Computed values

Crystal & Symmetry & System & observed & Theory & Mean linear expansion coefficient α at 300 K [ppm/K] & Mode-averaged Grüneisen parameter at T = 300 K & Molar heat capacity at constant pressure and 300 K [J/(mol K)] & S_298.15 [J/(mol K)] \\
\hline
rock-salt SrO & Fm-3m & - & linear thermal expansion coefficient = 13.95 10⁻⁶/K (cubic, 298 to 1473 K), Grüneisen parameter = 1.74, heat capacity = 44.5 J/(mol K) (298.15 K), standard entropy = 54.9 J/(mol K) (298 K) & PET-OMAD-S (machine-learned potential) & 12.75 & 1.513 & 46.00 & 56.62 \\
cubic ordered Li$_{2}$Te$_{0.75}$S$_{0.25}$ & Pm$\bar{3}$m & - & - & PET-OMAD-S (machine-learned potential) & 25.98 & 1.202 & 68.55 & 84.78 \\
zinc-blende InP & F-43m & at 6 GPa & InP (F-43m) at ambient pressure: Grüneisen parameter = 0.6 (high-temperature value, thermal expansion), heat capacity = 45.12 J/(mol K) (300 K, calorimetry), standard entropy = 59.8 J/(mol K) (298.15 K, evaluated compilation); InP (sphalerite, F-43m) at ambient pressure: linear thermal expansion coefficient = 4.6 10⁻⁶/K (300 K) & LDA & 0.942 & 0.173 & 44.20 & 62.50 \\
galena (PbS) & Fm-3m & - & linear thermal expansion coefficient = 20.3 10⁻⁶/K (cubic), Grüneisen parameter = 1.94 (galena), heat capacity = 49.5 J/(mol K) (298 K), standard entropy = 91 J/(mol K) (298 K) & PBEsol & 18.43 & 2.136 & 50.00 & 88.46 \\
rhombohedral B6 Ta2 Zr1 & R$\bar{3}$m & - & - & PBEsol & 5.326 & 1.631 & 147.87 & 125.73 \\
TiRe & Pm-3m & - & - & PET-OMAD-S (machine-learned potential) & 6.472 & 1.649 & 46.36 & 59.86 \\
cubic ordered Sc$_{0.25}$In$_{0.75}$N & Pm$\bar{3}$m & - & - & PET-OMAD-S (machine-learned potential) & 10.47 & 2.032 & 42.38 & 44.86 \\
zinc telluride (ZnTe) & - & - & linear thermal expansion coefficient = 8.2 10⁻⁶/K (300 K), Grüneisen parameter = 0.07 (zincblende, low-temperature limit, from thermal expansion), heat capacity = 51 J/(mol K) (sphalerite, 298 K), standard entropy = 77.8 J/(mol K) (zincblende, 298 K) & PBEsol & 8.231 & 0.876 & 48.38 & 81.80 \\
fluorite-type niobium dihydride (NbH2) & - & - & - & PBE & 4.920 & 1.288 & 29.814 & 34.74 \\
cubic ordered Cd$_{0.75}$Hg$_{0.25}$S & P$\bar{4}$3m & - & - & PBEsol & 3.527 & 0.421 & 46.50 & 76.10 \\
tetragonal La1 Pb1 Sn2 & P4/mmm & - & - & PET-OMAD-S (machine-learned potential) & 14.52 & 1.564 & 100.56 & 207.12 \\
Al & Fm-3m & - & linear thermal expansion coefficient = 23.6 10⁻⁶/K (wire), Grüneisen parameter = 2.17 (298 K, from thermal expansion data), heat capacity = 24.2 J/(mol K) (293 K), standard entropy = 28.3 J/(mol K) (298.15 K) & PBE & 20.50 & 2.081 & 23.98 & 27.47 \\
palladium (Pd) & - & - & linear thermal expansion coefficient = 11.76 10⁻⁶/K (273 to 373 K), Grüneisen parameter = 2.23 (fcc, 298 K, from expansion, compressibility and heat capacity), heat capacity = 26.3 J/(mol K) (fcc), standard entropy = 8.9 cal/(mol K) (298 K) & PBE & 12.28 & 2.258 & 25.94 & 38.09 \\
fluorite-type lead difluoride (PbF2) & - & - & linear thermal expansion coefficient = 29 10⁻⁶/K (β, 300 K), Grüneisen parameter = 2.08 (fluorite, thermal expansion data), heat capacity = 74.266 J/(mol K) (β, 298.15 K), standard entropy = 114.4 J/(mol K) (beta, 298.15 K) & PBEsol & 25.44 & 2.573 & 75.00 & 110.52 \\
zinc-blende ZnSe & F-43m & - & linear thermal expansion coefficient = 7.6 10⁻⁶/K (zincblende), Grüneisen parameter = 0.75 (high-temperature value, thermal expansion), heat capacity = 49 J/(mol K) (300 K), standard entropy = 72.12 J/(mol K) (298 K, from fit to measured heat capacities, calorimetry) & PET-OMAD-S (machine-learned potential) & 6.947 & 0.743 & 47.54 & 72.52 \\
delafossite copper(I) aluminate (CuAlO2) & R$\bar{3}$m & - & linear thermal expansion coefficient = 4.1 10⁻⁶/K (delafossite, along c), standard entropy = 67 J/(mol K) (298 K) & PET-OMAD-S (machine-learned potential) & 6.534 & 1.126 & 71.92 & 67.88 \\
scheelite-type strontium molybdate(VI) (SrMoO4) & - & - & linear thermal expansion coefficient = 11.5 10⁻⁶/K (powder, 298 to 1273 K, high-temperature X-ray diffraction), Grüneisen parameter = 1.034 (Hill average from single-crystal elastic constants, ultrasonic pulse), heat capacity = 116.7 J/(mol K) (298.15 K, low-temperature calorimetry), standard entropy = 128.9 J/(mol K) (tetragonal, 298 K) & PBEsol & 12.53 & 1.216 & 116.70 & 135.90 \\
PdIn & Pm-3m & - & - & PBE & 19.96 & 2.984 & 52.04 & 93.24 \\
bcc vanadium metal (V) & - & - & linear thermal expansion coefficient = 8.28 10⁻⁶/K (298 K), Grüneisen parameter = 1.29, heat capacity = 25.6 J/(mol K) (bcc, 293 K), standard entropy = 7.05 cal/(mol K) (bcc, 298 K) & PBEsol & 8.108 & 1.536 & 24.59 & 30.01 \\
germanium (Ge) & - & - & linear thermal expansion coefficient = 6 10⁻⁶/K (diamond, 298 K), Grüneisen parameter = 0.76 (high-temperature value, thermal expansion), heat capacity = 22.5 J/(mol K) (diamond, 273 to 373 K), standard entropy = 31 J/(mol K) (cubic) & PBEsol & 6.314 & 0.758 & 23.25 & 32.41 \\
fcc calcium metal (Ca) & Fm$\bar{3}$m & - & linear thermal expansion coefficient = 23 10⁻⁶/K (fcc, 293 to 373 K), Grüneisen parameter = 1.2, heat capacity = 25 J/(mol K) (273 to 373 K, mean over range), standard entropy = 9.9 cal/(mol K) (α, 298 K) & PET-OMAD-S (machine-learned potential) & 20.96 & 1.117 & 24.82 & 41.76 \\
perovskite potassium zinc trifluoride (KZnF3) & Pm$\bar{3}$m & - & linear thermal expansion coefficient = 15 10⁻⁶/K (295 K, X-ray diffraction) & PBEsol & 15.81 & 1.366 & 115.15 & 150.20 \\
tetragonal ordered YCd$_{0.5}$Hg$_{0.5}$ & P4/mmm & - & - & PET-OMAD-S (machine-learned potential) & 15.66 & 1.808 & 50.22 & 95.66 \\
Mo & Im-3m & - & linear thermal expansion coefficient = 5.1 10⁻⁶/K (298 to 373 K), Grüneisen parameter = 1.63 (298 K, heat capacity taken from Debye model, expansion and bulk modulus), heat capacity = 24.5 J/(mol K) (273 to 373 K, mean over range), standard entropy = 6.83 cal/(mol K) (298 K, low-temperature calorimetry) & PBE & 5.464 & 1.704 & 23.92 & 29.54 \\
rock-salt TiC & Fm-3m & - & linear thermal expansion coefficient = 7.4 10⁻⁶/K (fcc), heat capacity = 33.64 J/(mol K) (298 K), standard entropy = 24.2 J/(mol K) (298 K) & PBEsol & 5.571 & 1.567 & 34.18 & 23.82 \\
trigonal Ca1 Ga1 Ge1 H1 & P3m1 & - & - & PET-OMAD-S (machine-learned potential) & 23.20 & 1.807 & 81.08 & 110.84 \\
tetragonal Ca1 Mg1 S2 & P4/mmm & - & - & PET-OMAD-S (machine-learned potential) & 17.89 & 1.882 & 94.60 & 115.28 \\
TaNbAl6 & Cmmm & - & - & PET-OMAD-S (machine-learned potential) & 13.23 & 2.042 & 181.04 & 194.08 \\
rock-salt NaF & Fm-3m & - & linear thermal expansion coefficient = 32.2 10⁻⁶/K (powder, 303 K, X-ray diffraction), Grüneisen parameter = 1.51 (298 K), heat capacity = 47.19 J/(mol K) (cubic, single crystal), standard entropy = 51.5 J/(mol K) (298.15 K) & PET-OMAD-S (machine-learned potential) & 34.96 & 1.619 & 47.70 & 52.38 \\
rock-salt TaC & Fm-3m & - & linear thermal expansion coefficient = 6.6 10⁻⁶/K (293 to 1273 K), heat capacity = 8.764 cal/(mol K) (extrapolated to 298.15 K; 6.26% total carbon, free carbon content uncertain, low-temperature calorimetry), standard entropy = 10.1 cal/(mol K) (298 K) & PBEsol & 5.154 & 1.919 & 37.18 & 40.62 \\
rock-salt barium monoselenide (BaSe) & Fm$\bar{3}$m & - & standard entropy = 91 J/(mol K) (cubic) & PBEsol & 13.92 & 1.464 & 49.84 & 91.12 \\
rock-salt NaCl & Fm-3m & - & linear thermal expansion coefficient = 40.4 10⁻⁶/K (295 K, compiled room-temperature measurements), Grüneisen parameter = 1.63 (derived from expansion, compressibility and heat capacity), heat capacity = 50.5 J/(mol K) (halite, 300 K), standard entropy = 72.38 J/(mol K) (298 K) & PBE & 41.02 & 1.701 & 51.04 & 74.14 \\